First-principles data

## KPbBi in P63mc, no. 186
r2SCAN+rVV10 results
crystal density: 6.48 g/cm^3
formation energy with respect to competing phases: 23 meV/atom
cohesive energy: 2.53 eV/atom

## Mg2CoMn3O6 in C2/m
r2SCAN+U results
formation energy from the elements: -2.19 eV/atom

## 2H-SnS2 in P-3m1
DFT (LDA) results
calculated minimum direct energy gap: 1.441 eV
experiment: smallest direct gap 2.88 eV (optical measurement)

## rock-salt RbI in Fm-3m
r2SCAN+rVV10 results
bulk modulus B: 13 GPa
experiment: bulk modulus 10.5 GPa (rock-salt)

## Sr2Mn(PO4)(P2O7) in P21/c, no. 14
r2SCAN+U results
remark: the magnetic order is undecided
total magnetic moment per atom: 0.24 μB per atom

## Hf5Zr4C in P63/mmc, no. 194, non-spin-polarized
DFT (r2SCAN) results
calculated energy band gap: 0.00 eV

## TaH (tantalum monohydride) in Cccm, no. 66
DFT (r2SCAN) results
total magnetic moment per atom: 0.00 μB per atom

## MgCuGa2 in Cmcm, no. 63
DFT (r2SCAN) results
solar absorption efficiency of a flat surface: 31 %
localized surface plasmon resonance quality factor −ε_1/ε_2 at 300 nm: 1.40
reflectance R at λ = 300 nm: 72 %
visible light transmission (VLT) at 10 nm film thickness: 11 %
polarised reflectance contrast ΔR at 300 nm: 6 points
median-to-maximum ratio of the plasma frequencies along the three principal axes: 0.85